Task: estimate the PBEsol result for Zn_Ga (site 3 of 4) in SrGa₂As₂ (P2/m) (with 6.25% zinc).
Answer: lattice parameter a 9.514 angstrom, length of lattice vector b 4.064 angstrom, lattice parameter c 12.51 angstrom, average distance from the dopant site to its 4 nearest neighbors 2.476 angstrom and volume change per atom -0.254 %

Task: estimate the PBEsol result for layered LiRhO₂ (R3̄m).
Answer: lattice parameter a 3.050 angstrom, lattice parameter c 13.91 angstrom, crystal density 6.304 g cm⁻³, mean nearest-neighbour distance 2.082 angstrom, shortest O nearest-neighbour distance 2.053 angstrom and first-shell O bond distance (max.) 2.167 angstrom
When it is measured, a = 3.018, c = 14.2 Å (powder).

Q: What does PBEsol give for zinc blende BP ([111] axis strained uniaxially by +1.5%)?
A: The lattice parameter a is 4.537 angstrom, the crystal density is 2.973 g cm⁻³, the mean nearest-neighbour distance is 1.960 angstrom, the shortest P nearest-neighbour distance is 1.960 angstrom, the first-shell P bond distance (max.) is 1.978 angstrom and the ⟨ε_⊥⟩ is -0.132 %.
When unstrained BP (F-43m) is measured, a = 4.538 Å. When unstrained BP (sphalerite, F-43m) is measured, the density is 2.9 g/cm³ (low-temperature form).

Task: estimate the PBEsol result for ordered Cd₀.₅Zn₀.₅Se (P4̄m2) (2 GPa).
Answer: lattice parameter a 4.079 angstrom, lattice parameter c 5.864 angstrom, crystal density 5.713 g cm⁻³, mean nearest-neighbour distance 2.474 angstrom, shortest Zn nearest-neighbour distance 2.433 angstrom and first-shell Zn bond distance (max.) 2.433 angstrom

Task: estimate the PBEsol result for Ti₂Ga (P6₃/mmc) (-4.5% (0001) biaxial strain).
Answer: lattice parameter a 4.274 angstrom, lattice parameter c 5.531 angstrom, crystal density 6.282 g cm⁻³, mean nearest-neighbour distance 2.567 angstrom, shortest Ti nearest-neighbour distance 2.467 angstrom and first-shell Ti bond distance (max.) 2.828 angstrom
Measurements on unstrained Ti2Ga (B8_2 (Ni2In type), P63/mmc) find a = 4.514 Å.

Q: What does PBEsol give for ordered Ga₀.₅Al₀.₅N (P4/mmm) ([110] axis strained uniaxially by +0.75%)?
A: The lattice parameter a is 2.936 angstrom, the lattice parameter c is 4.137 angstrom, the crystal density is 5.806 g cm⁻³, the mean nearest-neighbour distance is 2.066 angstrom, the shortest Ga nearest-neighbour distance is 2.066 angstrom and the first-shell Ga bond distance (max.) is 2.086 angstrom.

Task: estimate the PBEsol result for ordered AlAs₀.₅Sb₀.₅ (P4̄m2) (+1% (001) biaxial strain).
Answer: lattice parameter a 4.225 angstrom, lattice parameter c 5.861 angstrom, crystal density 3.979 g cm⁻³, mean nearest-neighbour distance 2.541 angstrom, shortest Al nearest-neighbour distance 2.510 angstrom and first-shell Al bond distance (max.) 2.635 angstrom

Q: What does PBEsol give for Cu2ZnGeTe4 (I-42m) (under -0.5% of biaxial strain in the (001) plane (on the ordered crystal's own axes))?
A: The lattice parameter a is 5.957 angstrom and the lattice parameter c is 11.95 angstrom.
In the lab, unstrained Cu2ZnGeTe4 (I-42m) shows a = 5.999 Å (reported as stannite, Cu/Zn disorder likely, X-ray diffraction).

Task: estimate the r2SCAN result for Br_Se in ordered Cd₀.₅Zn₀.₅S₀.₅Se₀.₅ (P3m1) (substitution level 1/9).
Answer: lattice parameter a 4.055 angstrom, lattice parameter c 6.833 angstrom, average distance from the dopant site to its 4 nearest neighbors 2.777 angstrom and volume change per atom 1.443 %

Q: What does PBEsol give for Ta₂TiC₃ (P3̄m1)?
A: The lattice parameter a is 3.113 angstrom, the lattice parameter c is 7.591 angstrom, the crystal density is 11.62 g cm⁻³ and the mean nearest-neighbour distance is 2.192 angstrom.

Q: What does PBEsol give for BaS₃ (P4̄2₁m) (-1% (110) biaxial strain)?
A: The lattice parameter a is 6.787 angstrom, the lattice parameter c is 4.068 angstrom, the crystal density is 4.139 g cm⁻³, the mean nearest-neighbour distance is 2.353 angstrom, the shortest Ba nearest-neighbour distance is 3.169 angstrom and the first-shell Ba bond distance (max.) is 3.498 angstrom.
When unstrained BaS3 (P-421m) is measured, a = 6.871, c = 4.168 Å (single crystal, X-ray diffraction) and the density is 3.94 g/cm³ (single crystal, X-ray density, X-ray diffraction).

Q: What does r2SCAN give for ordered Si₀.₅Sn₀.₅ (P6̄m2)?
A: The lattice parameter a is 4.232 angstrom, the lattice parameter c is 6.994 angstrom, the crystal density is 4.494 g cm⁻³, the mean nearest-neighbour distance is 2.485 angstrom, the shortest Sn nearest-neighbour distance is 2.602 angstrom and the first-shell Sn bond distance (max.) is 2.839 angstrom.